Gd2NCl2F (P-4m2) by DFT-PBE -> magnetic moment 0.00 μB/atom
Tl6SnI10 (P-31m) by r2SCAN+rVV10 -> formation energy -0.63 eV/atom
MnFeO3 (R3) by DFT-r2SCAN -> density 5.32 g/cm³, energy above competing phases 21 meV/atom, cohesive energy 5.14 eV/atom [observed: MnFeO3 (bixbyite, Ia-3): density 4.945 g/cm³]
RbVTeO6 (Ima2) by r2SCAN+rVV10 -> density 4.79 g/cm³, energy above competing phases -29 meV/atom, cohesive energy 4.75 eV/atom
Pr6Fe13Pd (I4/mcm) by DFT-r2SCAN -> density 7.38 g/cm³, energy above competing phases 53 meV/atom, states at Fermi level 0.85 per eV per atom
Li2TiO3 (C2/m) by DFT-HSE06 (remark: without LO-TO splitting) -> highest zone-center phonon 692 cm-1
WSSe (P-6m2), neutral S_i center, 36-atom cell by WC -> calculated widest gap near the Fermi level 0.397 eV, calculated gap between filled and empty levels 0.397 eV [observed: WSSe (P3m1): optical gap 1.89 eV (film, 1 layer, 4 K, reflectance contrast and photoluminescence)]
WMoGe2Si2 (P4/mmm) by DFT-PBE -> volume 14.5 Å³/atom
TiO2 (P6222) by TPSS (remark: doubtful: it includes the strain energy of another functional's geometry) -> formation energy -3.00 eV/atom [observed: TiO2 (phase not stated): formation enthalpy -938.7 kJ/mol (298 K)]
B2 CoAl (Pm-3m), -2% uniaxial strain along [001] by EAM (force field) -> energy relative to the unstrained cell 2.751 meV/atom, uniaxial stress, positive in tension -4.080 GPa
FeAl3O6 (R32) by r2SCAN+U -> density 4.33 g/cm³, energy above competing phases 23 meV/atom
Pd8PtAs (C2/m) by DFT-PBE -> density 12.06 g/cm³, energy above competing phases 33 meV/atom, cohesive energy 3.95 eV/atom, states at Fermi level 1.37 per eV per atom
Sb2O5 (P-1) by DFT-r2SCAN -> density 4.95 g/cm³, cohesive energy 4.04 eV/atom [observed: Sb2O5 (C2/c): density 6.7 g/cm³; Sb2O5 (cubic): cohesive energy 4.0952 eV per atom (0 K)]
NbMnNi2Sb2 (P-4m2) by r2SCAN+rVV10 -> largest atomic moment 4.10 μB, magnetisation 0.59 T, size of the spin polarisation at Fermi level 0.0 %, lead of parallel spins over the best other order 31 meV per magnetic atom
Zn2FeO3 (Cmc2_1) by r2SCAN+U -> formation energy -1.59 eV/atom
LiMnO2 (Imma) by a test of r2SCAN+U's magnetic order (no splitting calculated) -> mean altermagnetic splitting in HSE06 0.000 eV